{"compound": "MoSi2-type Ti2Pd", "space_group": "I4/mmm", "method": "PET-OMat-S (machine-learned potential)", "mean atomic volume [Å3/atom]": 16.2, "observed": "volume 16.00 Å³/atom (diffraction)"}
{"compound": "ZnGeN2", "space_group": "R-3m", "system": "-2.4% biaxial strain in the (0001) plane", "method": "mBJ", "electron effective mass m* [mₑ]": 0.37}
{"compound": "Zr2SnO2Se4", "space_group": "P-3m1", "method": "r²SCAN+rVV10", "ρ_calc [g/cm^3]": 5.72, "formation energy ΔEcp relative to the most competing phases [meV per atom]": 49, "E_coh per atom [eV atom⁻¹]": 5.44}
{"compound": "Sc2GaN3", "space_group": "I4/mmm", "method": "r²SCAN", "a [Å]": 3.148, "cell length c [Å]": 13.20, "ρ_calc [g/cm^3]": 5.121, "nearest-neighbor distance averaged over all atoms [Å]": 2.149}
{"compound": "Bi3Ni6S5", "space_group": "Cm", "method": "r²SCAN+rVV10", "magnetization M [μ_B/atom]": 0.00}
{"compound": "YTl", "space_group": "P4/mmm", "method": "r²SCAN", "largest local moment [μ_B]": 0.21, "net magnetization [T]": 0.00, "magnitude of the spin polarization at the Fermi level [%]": 0.0, "energy change from FM to the most stable non-FM ordering [meV per magnetic atom]": -5}
{"compound": "ZrCuSi", "space_group": "P6_3/mmc", "method": "GGA-PBE", "E_form [eV atom⁻¹]": -0.64}
{"compound": "NaHgBi", "space_group": "F-43m", "method": "r²SCAN", "mean atomic volume [Å3/atom]": 29.0}
{"compound": "KNaAs2H4", "space_group": "C2", "method": "DD-r²SCANH with spin-orbit coupling", "calculated electronic band gap [eV]": 4.06}
{"compound": "⅔ H + ⅓ Br on Si(111) at +0.5% strain", "method": "VASP (PBE)", "remark": "counted from the hydrogen-terminated face", "induced surface stress [N/m]": -0.0774}
{"compound": "Zn5SSe3Te", "space_group": "Imm2", "method": "RPBE", "remark": "doubtful", "reciprocal of the direction-averaged inverse hole effective mass [mₑ]": 0.568}
{"compound": "B2 KH", "method": "r²SCAN+rVV10", "ρ_calc [g/cm^3]": 1.79, "formation energy ΔEcp relative to the most competing phases [meV per atom]": 44, "E_coh per atom [eV atom⁻¹]": 1.89, "observed": "KH (B1, Fm-3m): density 1.43 g/cm³; KH (Fm-3m): cohesive energy 1.89 eV per atom"}